Fr2U3S6 (space group #12); r²SCAN+rVV10; energy above the convex hull 0.0 meV/atom; density of states at the Fermi energy 0.34 per eV per atom; γ_band 8.7 mJ/(mol K²); density ρ 6.15 g/cm³; E_form (SOC) -1.750 eV/atom
LaPd2ZnAl (space group #129); r2SCAN; energy above the convex hull 12 meV/atom; cohesive energy of the solid 4.23 eV/atom; density of states at the Fermi energy 0.57 per eV per atom; γ_band 6.70 mJ/(mol K²); density ρ 7.53 g/cm³
Cu8Co (space group #139); PBEsol+DMFT; electronic specific heat coefficient 48.402 mJ/(mol K²)
PtGa-based alloy with site fractions of 1/12 Co on the Pt sublattice and 4/12 Al on the Ga sublattice; r2SCAN; relative volume of formation -11.3 %; enthalpy of formation from the elements -0.776 eV/atom; energy above the convex hull of competing phases 0.010 eV/atom
L12 LaSn3 (space group Pm-3m), spin-orbit: if heavy; Eliashberg theory (on r²SCAN's linear response, with PBEsol's spin-orbit correction); superconducting critical temperature T_c from the isotropic Eliashberg equations 6.0 K; anisotropic Eliashberg T_c (r2SCAN, with any spin-orbit correction) 6.1 K; total EPC strength 1.09; ω_log (r2SCAN, with any SOC correction) 7.6 meV; Sommerfeld constant from r2SCAN with any spin-orbit coupling correction included 12.38 mJ/(mol K²); clean-limit London penetration depth (r2SCAN, with any spin-orbit correction) 42 nm; vs lab value: superconducting temperature 6.02 K (L1_2), electron–phonon coupling constant 0.8 (by McMillan's formula, experimental value quoted from Toxen et al.), Sommerfeld coefficient 11 mJ/(mol K²) (AuCu3 type)
Cu2TiSn (space group #123); r2SCAN; energy above the convex hull 64 meV/atom; cohesive energy of the solid 4.05 eV/atom; density of states at the Fermi energy 0.42 per eV per atom; γ_band 3.92 mJ/(mol K²); density ρ 7.93 g/cm³; E_form (SOC) -0.119 eV/atom
amorphous Ge0.45S0.55; r²SCAN+rVV10 (remark: a learned potential made the glass); lattice vibrational entropy at 300 K 3.92 k_B per atom; zero point energy E_ZP 37.5 meV/atom
AgSeF6 (space group #225); r2SCAN; phonon entropy at 50 K 40.8 J/(mol K); phonon entropy at 100 K 98.4 J/(mol K); phonon entropy at 200 K 192.8 J/(mol K); phonon entropy at 298 K 260.8 J/(mol K); phonon entropy at 600 K 392.0 J/(mol K); phonon entropy at 1000 K 492.0 J/(mol K)
amorphous Zr0.5Ti0.33W0.17O2.17; r²SCAN+rVV10 (remark: a learned potential made the glass); lattice vibrational entropy at 300 K 2.24 k_B per atom; zero point energy E_ZP 72.0 meV/atom
Ti12AuIn3 (space group #123); r2SCAN; energy above the convex hull 31 meV/atom; cohesive energy of the solid 4.39 eV/atom; density of states at the Fermi energy 0.57 per eV per atom; γ_band 21.4 mJ/(mol K²); density ρ 6.34 g/cm³
Sc3CuSi3 (space group #12); ab initio molecular dynamics (r²SCAN, at a learned potential's melting point); AIMD enthalpy change on melting 238.0 kJ/mol; volume expansion on melting ΔV/V_s 8.5 %; AIMD crystal volume at the calculated melting temperature 18.24 Å³/atom; melt density from ab initio molecular dynamics at the calculated melting temperature 3.39 g/cm³; atom-averaged self-diffusivity of the melt at the predicted melting point from first-principles molecular dynamics 2.6 10⁻⁵ cm²/s; AIMD density of states at the Fermi level of the liquid at the calculated melting point 0.63 per eV and atom
RbYS4 (space group #125); r2SCAN; heat capacity C_v at 50 K 40.2 J/(mol K); heat capacity C_v at 100 K 87.0 J/(mol K); heat capacity C_v at 200 K 124.2 J/(mol K); heat capacity C_v at 298 K 136.8 J/(mol K); heat capacity C_v at 600 K 145.8 J/(mol K); heat capacity C_v at 1000 K 148.2 J/(mol K)
Sc3Ni2Ag (space group #123); PBEsol+DMFT; electronic specific heat coefficient 10.962 mJ/(mol K²)
Ba2Ca6Rh (space group #225); r2SCAN; energy above the convex hull 11 meV/atom; cohesive energy of the solid 2.58 eV/atom; density of states at the Fermi energy 1.05 per eV per atom; γ_band 22.23 mJ/(mol K²); density ρ 2.64 g/cm³
SrNi2Si2N (space group I4/mmm), +3% uniaxial strain along [100], other dimensions held; PBEsol+DMFT; electronic specific heat coefficient 5.568 mJ/(mol K²)
ScFeSi(1 0 0) surface (space group #139), 5.8 Å film; PBEsol+DMFT; electronic specific heat coefficient 13.707 mJ/(mol K²)